First-principles data

r2SCAN predicts that SrNiGe3 [I4mm, no. 107] (remark: metallic, and in good metals electrons carry most of the heat) has an electronic thermal conductivity LσT at room temperature (Wiedemann–Franz) of 36 W/m-K, a B/G ratio of 1.84, a longitudinal sound velocity vL of 4.76 km s⁻¹, a shear sound velocity of 2.67 km s⁻¹, an average speed of sound of 2.97 km s⁻¹, a θD of 332 K and a minimum lattice contribution to the thermal conductivity of 0.79 W/m-K.
r2SCAN predicts that EuAg4In8 [I4/mmm, no. 139] (remark: metallic, and in good metals electrons carry most of the heat) has an electronic contribution to the thermal conductivity (WF law, PBEsol, 300 K) of 28 W/m-K, a B/G ratio of 3.22, a longitudinal sound velocity vL of 3.18 km s⁻¹, a shear sound velocity of 1.49 km s⁻¹, an average speed of sound of 1.68 km s⁻¹, a θD of 176 K and a minimum lattice contribution to the thermal conductivity of 0.43 W/m-K.
r2SCAN gives HoNiSi2 [Cmcm, no. 63] (remark: metallic, and in good metals electrons carry most of the heat) an electronic thermal conductivity LσT at room temperature (Wiedemann–Franz) of 40 W/m-K, a B/G ratio of 1.85, a longitudinal sound velocity vL of 5.63 km s⁻¹, a shear sound velocity of 3.16 km s⁻¹, an average speed of sound of 3.51 km s⁻¹, a θD of 416 K and a minimum lattice contribution to the thermal conductivity of 1.1 W/m-K.
r2SCAN predicts that LaNi2P2 [I4/mmm, no. 139] (remark: metallic, and in good metals electrons carry most of the heat) has an electronic thermal conductivity LσT at room temperature (Wiedemann–Franz) of 18 W/m-K, a B/G ratio of 2.04, a longitudinal sound velocity vL of 5.05 km s⁻¹, a shear sound velocity of 2.75 km s⁻¹, an average speed of sound of 3.07 km s⁻¹, a θD of 362 K and a minimum lattice contribution to the thermal conductivity of 0.92 W/m-K. When it is measured, the Debye temperature is 426 K (ThCr2Si2-type body-centred tetragonal, ceramic, calorimetric, low-temperature heat capacity).